First-principles data

| crystal | space group | system | functional | remark | result | experiment |
|---|---|---|---|---|---|---|
| C24H24FeN6O2S2 | P-1 | - | r2SCAN+rVV10 | - | ΔE_f -0.08 eV per atom | - |
| amorphous Y2O3 | - | interstitial Ni, mean over sites | HSE06 | this method failed its lab check; a learned potential made the glass; only 1 of 5 sites gave a value | effective U for charge state +3 1.15 eV | - |
| wurtzite MgTe | #186 | - | r2SCAN50 | - | calculated widest band gap in the vicinity of the Fermi level 5.697 eV; calculated HOMO-LUMO gap 5.697 eV | band gap 3.49 eV (β, wurtzite, direct) |
| trigonal CdMg2K3H9 | #164 | - | r2SCAN + spin-orbit coupling | - | spin-orbit-induced spin splitting in the valence band 0.00 meV; coefficient α of the SOC-induced valence-band spin splitting 0.00 eV Å; spin splitting of the conduction band 0.00 meV; SOC-induced spin-splitting parameter α (conduction band) 0.00 eV Å | - |
| monoclinic NiP5O14 | #14 | - | r2SCAN+U shifted to the HSE06 gap | - | zero-frequency electronic refractive index 2.15; electronic part of the relative permittivity (ε_el) 4.62; refractive index n (λ = 589 nm) 1.46; optical anisotropy Δn in the long-wavelength limit 0.558; birefringence (λ = 589 nm) 0.305; energy at which direct absorption first reaches 1 per micrometre 0.89 eV | - |
| filled skutterudite Fe4ThP12 | - | evaluated at temperature T = 300 K | r2SCAN | - | percentage ratio of third-order to harmonic forces under classical thermal sampling 11; percentage contribution of tunneling to thermal conductivity 2 | - |
| tetragonal Au2CdGeTe4 | #121 | - | r2SCAN | - | net magnetization 0.00 Bohr magnetons per atom | - |
| tetragonal Mn4Ag2GeTe3 | #115 | - | r2SCAN+rVV10 | - | B_0 43 GPa | - |
| rhombohedral Mo2V3Nb2 | #166 | - | r2SCAN | - | shear modulus 57.0 GPa; tensile modulus 155 GPa; Poisson's ratio ν 0.36; crystal density 8.18 g/cm^3; bulk modulus of elasticity 186 GPa; elastic anisotropy (universal index) 1.1 | - |
| interface of AlGaSb (Al fraction 0.125) with AlSb, coherently strained to (001)-oriented Al0.75Ga0.25Sb | - | - | HSE06 + spin-orbit coupling | - | E_c(second layer) - E_c(first layer) 0.454 eV; E_v(first layer) - E_v(second layer) 0.431 eV; calculated band gap of the first layer 0.637 eV; calculated band gap of the second layer 1.522 eV | - |
| BaCrFeP2O8 | R3 | - | PBEsol | - | density of electronic states g(E) within roughly 0.4 eV on either side of the Fermi level 0.219 states/eV per atom; spin polarisation in the vicinity of the Fermi level -87.78 %; highest spin moment of any atom 3.301 μ_B | - |
| tetragonal In4Pd5Mn | #123 | - | r2SCAN | - | ε″ (interband, 0.5 eV) 59; ε″ (interband, 0.75 eV) 25; ε″ (interband, 1 eV) 17; ε″ (interband, 1.25 eV) 9.1; ε″ (interband, 1.5 eV) 7.4; ε″ (interband, 2 eV) 6.7 | - |
| trigonal Y2CF2 | #164 | evaluated at temperature T = 300 K | r2SCAN | - | median mean free path of heat carriers 19 nm; median phonon group velocity (heat-carrying modes) 3.3 km/s; median relaxation time τ of the heat carriers 5.5 ps | - |
| rutile NiF2 | - | - | r2SCAN+U | - | K/μ 2.82; speed of sound (longitudinal) 6.17 km/s; S-wave velocity V_S 3.03 km/s; average elastic wave velocity v_m 3.40 km/s; θ_Debye 453 K; κ_ph,min 1.4 W/mK | longitudinal speed of sound 6.147 km/s (rutile, 300 K, isotropic Hill average from single-crystal elastic constants, ultrasonic pulse), transverse speed of sound 3.088 km/s (rutile, 300 K, isotropic Hill average from single-crystal elastic constants, ultrasonic pulse), Debye temperature 459 K (single crystal, from elastic constants) |
| trigonal WTiMgO6 | #163 | - | r2SCAN | - | modulus of the titanium nuclear quadrupole coupling e²Qq/h 6.41 MHz; maximum titanium nuclear quadrupole resonance (NQR) frequency 1.37 MHz; tungsten electric field gradient (V_zz) 10.3 ×10²¹ V/m²; EFG asymmetry parameter η at the W site 0.00; oxygen electric field gradient (V_zz) 1.77 ×10²¹ V/m²; EFG asymmetry parameter η at the O site 0.84 | - |
| HfPt2Se5Te | P3m1 | -0.8% biaxial strain in the (0001) plane | rVV10 | - | lowest ω_opt(Γ) (< 0 if imaginary) 20.80 cm-1 | - |